Computed values

Calculations on CaCl2·2H2O (Pbcn, #60) with r²SCAN+rVV10 yield a vibrational entropy at 50 K of 22.5 J/(mol K), a vibrational entropy at 100 K of 64.8 J/(mol K), a vibrational entropy at 200 K of 137.7 J/(mol K), a vibrational entropy at 298 K of 192.6 J/(mol K), a vibrational entropy at 600 K of 305.1 J/(mol K) and a vibrational entropy at 1000 K of 396.9 J/(mol K).
With r²SCAN+rVV10, we obtain for BaAgAuGeSe4 (C2, #5) a vibrational entropy at 50 K of 75.2 J/(mol K), a vibrational entropy at 100 K of 161.6 J/(mol K), a vibrational entropy at 200 K of 278.4 J/(mol K), a vibrational entropy at 298 K of 353.6 J/(mol K), a vibrational entropy at 600 K of 490.4 J/(mol K) and a vibrational entropy at 1000 K of 592.0 J/(mol K).
With r2SCAN, we obtain for NaSi (C2/c, #15) a vibrational entropy at 50 K of 8.4 J/(mol K), a vibrational entropy at 100 K of 24.2 J/(mol K), a vibrational entropy at 200 K of 49.4 J/(mol K), a vibrational entropy at 298 K of 67.0 J/(mol K), a vibrational entropy at 600 K of 100.2 J/(mol K) and a vibrational entropy at 1000 K of 125.2 J/(mol K).
With r2SCAN, we obtain for layered perovskite Rb2MgF4 a vibrational entropy at 50 K of 18.9 J/(mol K), a vibrational entropy at 100 K of 63.0 J/(mol K), a vibrational entropy at 200 K of 143.5 J/(mol K), a vibrational entropy at 298 K of 202.3 J/(mol K), a vibrational entropy at 600 K of 317.1 J/(mol K) and a vibrational entropy at 1000 K of 404.6 J/(mol K).
Calculations on AgZn2F5 (Cmcm, #63) with r2SCAN yield a vibrational entropy at 50 K of 28.0 J/(mol K), a vibrational entropy at 100 K of 77.6 J/(mol K), a vibrational entropy at 200 K of 168.0 J/(mol K), a vibrational entropy at 298 K of 234.4 J/(mol K), a vibrational entropy at 600 K of 364.8 J/(mol K) and a vibrational entropy at 1000 K of 464.8 J/(mol K).
Calculations on Pb3SbBr3 (P21/m, #11) with r²SCAN+rVV10 yield a vibrational entropy at 50 K of 95.2 J/(mol K), a vibrational entropy at 100 K of 192.5 J/(mol K), a vibrational entropy at 200 K of 306.6 J/(mol K), a vibrational entropy at 298 K of 374.5 J/(mol K), a vibrational entropy at 600 K of 495.6 J/(mol K) and a vibrational entropy at 1000 K of 585.2 J/(mol K).
Calculations on SrAuF4 (I4/mcm, #140) with r2SCAN yield a vibrational entropy at 50 K of 20.4 J/(mol K), a vibrational entropy at 100 K of 60.6 J/(mol K), a vibrational entropy at 200 K of 132.0 J/(mol K), a vibrational entropy at 298 K of 183.0 J/(mol K), a vibrational entropy at 600 K of 282.0 J/(mol K) and a vibrational entropy at 1000 K of 357.0 J/(mol K).
Calculations on Ca5N2Se2 (C2/m, #12) with r2SCAN yield a vibrational entropy at 50 K of 22.5 J/(mol K), a vibrational entropy at 100 K of 79.2 J/(mol K), a vibrational entropy at 200 K of 184.5 J/(mol K), a vibrational entropy at 298 K of 261.9 J/(mol K), a vibrational entropy at 600 K of 410.4 J/(mol K) and a vibrational entropy at 1000 K of 522.9 J/(mol K).
As measured, ZnFe2O4 (Fd-3m) has a standard entropy of 150.7 J/(mol K) (298.15 K, evaluated compilation). With r²SCAN+U, we obtain for franklinite (ZnFe2O4) a vibrational entropy at 50 K of 4.9 J/(mol K), a vibrational entropy at 100 K of 25.9 J/(mol K), a vibrational entropy at 200 K of 79.1 J/(mol K), a vibrational entropy at 298 K of 127.4 J/(mol K), a vibrational entropy at 600 K of 233.1 J/(mol K) and a vibrational entropy at 1000 K of 318.5 J/(mol K).
Calculations on A15 Cr3Ge with r2SCAN yield a vibrational entropy at 50 K of 4.0 J/(mol K), a vibrational entropy at 100 K of 24.4 J/(mol K), a vibrational entropy at 200 K of 70.4 J/(mol K), a vibrational entropy at 298 K of 105.2 J/(mol K), a vibrational entropy at 600 K of 171.6 J/(mol K) and a vibrational entropy at 1000 K of 221.6 J/(mol K).
With r2SCAN, we obtain for Sn2ClF3 (P213, #198) a vibrational entropy at 50 K of 36.0 J/(mol K), a vibrational entropy at 100 K of 85.8 J/(mol K), a vibrational entropy at 200 K of 161.4 J/(mol K), a vibrational entropy at 298 K of 213.6 J/(mol K), a vibrational entropy at 600 K of 313.8 J/(mol K) and a vibrational entropy at 1000 K of 388.8 J/(mol K).
With r2SCAN, we obtain for LiNdGeO4 (Pbcn) a vibrational entropy at 50 K of 7.0 J/(mol K), a vibrational entropy at 100 K of 29.4 J/(mol K), a vibrational entropy at 200 K of 82.6 J/(mol K), a vibrational entropy at 298 K of 129.5 J/(mol K), a vibrational entropy at 600 K of 233.1 J/(mol K) and a vibrational entropy at 1000 K of 317.8 J/(mol K).
Calculations on NaBaAlS3 (Pnma) with r2SCAN yield a vibrational entropy at 50 K of 23.4 J/(mol K), a vibrational entropy at 100 K of 67.8 J/(mol K), a vibrational entropy at 200 K of 141.0 J/(mol K), a vibrational entropy at 298 K of 192.6 J/(mol K), a vibrational entropy at 600 K of 291.0 J/(mol K) and a vibrational entropy at 1000 K of 366.6 J/(mol K).
Calculations on SrSbAsO6 (P312, #149) with r2SCAN yield a vibrational entropy at 50 K of 11.7 J/(mol K), a vibrational entropy at 100 K of 40.5 J/(mol K), a vibrational entropy at 200 K of 103.5 J/(mol K), a vibrational entropy at 298 K of 161.1 J/(mol K), a vibrational entropy at 600 K of 291.6 J/(mol K) and a vibrational entropy at 1000 K of 399.6 J/(mol K).
With r2SCAN, we obtain for Hf3TiN4 (R-3m) a vibrational entropy at 50 K of 10.4 J/(mol K), a vibrational entropy at 100 K of 44.8 J/(mol K), a vibrational entropy at 200 K of 112.8 J/(mol K), a vibrational entropy at 298 K of 169.6 J/(mol K), a vibrational entropy at 600 K of 291.2 J/(mol K) and a vibrational entropy at 1000 K of 388.8 J/(mol K).
With r²SCAN+rVV10, we obtain for Ag2MgSnSe4 (I-4, #82) a vibrational entropy at 50 K of 73.6 J/(mol K), a vibrational entropy at 100 K of 152.0 J/(mol K), a vibrational entropy at 200 K of 264.8 J/(mol K), a vibrational entropy at 298 K of 339.2 J/(mol K), a vibrational entropy at 600 K of 474.4 J/(mol K) and a vibrational entropy at 1000 K of 576.0 J/(mol K).
In the lab, Cu2GeS3 (Cc) shows a standard entropy of 189 J/(mol K) (298 K, EMF). With r2SCAN, we obtain for monoclinic Cu2GeS3 (Cc) a vibrational entropy at 50 K of 19.8 J/(mol K), a vibrational entropy at 100 K of 60.0 J/(mol K), a vibrational entropy at 200 K of 130.8 J/(mol K), a vibrational entropy at 298 K of 182.4 J/(mol K), a vibrational entropy at 600 K of 281.4 J/(mol K) and a vibrational entropy at 1000 K of 356.4 J/(mol K).
Calculations on NaLa6OsI12 (R-3, #148) with r²SCAN+rVV10 yield a vibrational entropy at 50 K of 248 J/(mol K), a vibrational entropy at 100 K of 510 J/(mol K), a vibrational entropy at 200 K of 830 J/(mol K), a vibrational entropy at 298 K of 1024 J/(mol K), a vibrational entropy at 600 K of 1370 J/(mol K) and a vibrational entropy at 1000 K of 1624 J/(mol K).
With r²SCAN+U+rVV10, we obtain for NiO2 (P63mc, #186) a vibrational entropy at 50 K of 1.5 J/(mol K), a vibrational entropy at 100 K of 6.0 J/(mol K), a vibrational entropy at 200 K of 19.8 J/(mol K), a vibrational entropy at 298 K of 35.7 J/(mol K), a vibrational entropy at 600 K of 76.5 J/(mol K) and a vibrational entropy at 1000 K of 111.9 J/(mol K).
Calculations on ZnIn2TeS3 (P2/m, #10) with r²SCAN+rVV10 yield a vibrational entropy at 50 K of 37.1 J/(mol K), a vibrational entropy at 100 K of 93.1 J/(mol K), a vibrational entropy at 200 K of 184.1 J/(mol K), a vibrational entropy at 298 K of 246.4 J/(mol K), a vibrational entropy at 600 K of 364.0 J/(mol K) and a vibrational entropy at 1000 K of 452.2 J/(mol K).
With r²SCAN+rVV10, we obtain for C10H6Cl6CoN2 (P-4b2, #117) a vibrational entropy at 50 K of 48 J/(mol K), a vibrational entropy at 100 K of 130 J/(mol K), a vibrational entropy at 200 K of 270 J/(mol K), a vibrational entropy at 298 K of 382 J/(mol K), a vibrational entropy at 600 K of 650 J/(mol K) and a vibrational entropy at 1000 K of 900 J/(mol K).
Calculations on Ga4SnO7 (Pmn21, #31) with r2SCAN yield a vibrational entropy at 50 K of 25 J/(mol K), a vibrational entropy at 100 K of 78 J/(mol K), a vibrational entropy at 200 K of 179 J/(mol K), a vibrational entropy at 298 K of 260 J/(mol K), a vibrational entropy at 600 K of 437 J/(mol K) and a vibrational entropy at 1000 K of 582 J/(mol K).
Calculations on Na2Ni3(PO4)2(OH)2 (C2/m) with r²SCAN+U yield a vibrational entropy at 50 K of 21 J/(mol K), a vibrational entropy at 100 K of 82 J/(mol K), a vibrational entropy at 200 K of 211 J/(mol K), a vibrational entropy at 298 K of 323 J/(mol K), a vibrational entropy at 600 K of 576 J/(mol K) and a vibrational entropy at 1000 K of 790 J/(mol K).
With r2SCAN, we obtain for Gd2TiO5 (P21/c, #14) a vibrational entropy at 50 K of 13.6 J/(mol K), a vibrational entropy at 100 K of 47.2 J/(mol K), a vibrational entropy at 200 K of 116.8 J/(mol K), a vibrational entropy at 298 K of 173.6 J/(mol K), a vibrational entropy at 600 K of 295.2 J/(mol K) and a vibrational entropy at 1000 K of 392.8 J/(mol K).
Calculations on Gd7YO12 (I212121, #24) with r2SCAN yield a vibrational entropy at 50 K of 34 J/(mol K), a vibrational entropy at 100 K of 120 J/(mol K), a vibrational entropy at 200 K of 306 J/(mol K), a vibrational entropy at 298 K of 458 J/(mol K), a vibrational entropy at 600 K of 774 J/(mol K) and a vibrational entropy at 1000 K of 1020 J/(mol K).
Calculations on Sr2FeCrAsO3 (P4/nmm) with r2SCAN yield a vibrational entropy at 50 K of 13.6 J/(mol K), a vibrational entropy at 100 K of 56.0 J/(mol K), a vibrational entropy at 200 K of 139.2 J/(mol K), a vibrational entropy at 298 K of 203.2 J/(mol K), a vibrational entropy at 600 K of 331.2 J/(mol K) and a vibrational entropy at 1000 K of 430.4 J/(mol K).
In the lab, PbBi4Te7 (P-3m1) shows a standard entropy of 655 J/(mol K) (298 K). With r²SCAN+rVV10, we obtain for PbBi4Te7 (P-3m1, #164) a vibrational entropy at 50 K of 136 J/(mol K), a vibrational entropy at 100 K of 299 J/(mol K), a vibrational entropy at 200 K of 492 J/(mol K), a vibrational entropy at 298 K of 610 J/(mol K), a vibrational entropy at 600 K of 817 J/(mol K) and a vibrational entropy at 1000 K of 970 J/(mol K).
Calculations on Ba3Rh2HfO9 (P-3m1) with r2SCAN yield a vibrational entropy at 50 K of 26 J/(mol K), a vibrational entropy at 100 K of 99 J/(mol K), a vibrational entropy at 200 K of 246 J/(mol K), a vibrational entropy at 298 K of 362 J/(mol K), a vibrational entropy at 600 K of 597 J/(mol K) and a vibrational entropy at 1000 K of 783 J/(mol K).
Calculations on CuIn5Se4S4 (P-42m, #111) with r²SCAN+rVV10 yield a vibrational entropy at 50 K of 85 J/(mol K), a vibrational entropy at 100 K of 207 J/(mol K), a vibrational entropy at 200 K of 393 J/(mol K), a vibrational entropy at 298 K of 519 J/(mol K), a vibrational entropy at 600 K of 755 J/(mol K) and a vibrational entropy at 1000 K of 931 J/(mol K).
With r2SCAN, we obtain for Mg2InSbO6 (R3, #146) a vibrational entropy at 50 K of 6 J/(mol K), a vibrational entropy at 100 K of 30 J/(mol K), a vibrational entropy at 200 K of 99 J/(mol K), a vibrational entropy at 298 K of 164 J/(mol K), a vibrational entropy at 600 K of 312 J/(mol K) and a vibrational entropy at 1000 K of 433 J/(mol K).
With r²SCAN+U+rVV10, we obtain for InCrCl6 (C2, #5) a vibrational entropy at 50 K of 30.4 J/(mol K), a vibrational entropy at 100 K of 86.4 J/(mol K), a vibrational entropy at 200 K of 184.0 J/(mol K), a vibrational entropy at 298 K of 254.4 J/(mol K), a vibrational entropy at 600 K of 388.0 J/(mol K) and a vibrational entropy at 1000 K of 488.0 J/(mol K).
Calculations on CoPtF6 (P-31c, #163) with r²SCAN+U yield a vibrational entropy at 50 K of 14.4 J/(mol K), a vibrational entropy at 100 K of 49.6 J/(mol K), a vibrational entropy at 200 K of 122.4 J/(mol K), a vibrational entropy at 298 K of 182.4 J/(mol K), a vibrational entropy at 600 K of 306.4 J/(mol K) and a vibrational entropy at 1000 K of 404.8 J/(mol K).